crystal; space group; experiment; functional; result
Zr8C4O; P-4m2; -; r²SCAN; "ω_max 578 cm^-1; average phonon frequency 297 cm^-1; Debye temperature from the mean phonon frequency 569 K; largest phonon band gap 62 cm^-1; zero-point energy 55.1 meV/atom; heat capacity per unit mass at constant volume and 298 K 0.336 kJ/(kg K)"
orthorhombic nickel monosilicide; Pnma; Debye temperature 497 K (single crystal, calorimetric, T^3 term of the low-temperature specific heat); r²SCAN; "ω_max 413 cm^-1; average phonon frequency 264 cm^-1; Debye temperature from the mean phonon frequency 506 K; largest phonon band gap 0 cm^-1; zero-point energy 49.0 meV/atom; heat capacity per unit mass at constant volume and 298 K 0.498 kJ/(kg K)"
CaAl6(SO4)4(OH)12; R-3m; -; r2SCAN+rVV10; "ω_max 3668 cm^-1; highest long-wavelength LO phonon frequency ωLO 3668 cm^-1; average phonon frequency 800 cm^-1; Debye temperature from the mean phonon frequency 1535 K; largest phonon band gap 2252 cm^-1; zero-point energy 148.8 meV/atom"
K2MnSe2; Ibam; -; r2SCAN+rVV10; "ω_max 244 cm^-1; highest long-wavelength LO phonon frequency ωLO 243 cm^-1; average phonon frequency 126 cm^-1; Debye temperature from the mean phonon frequency 242 K; largest phonon band gap 0 cm^-1; zero-point energy 23.4 meV/atom"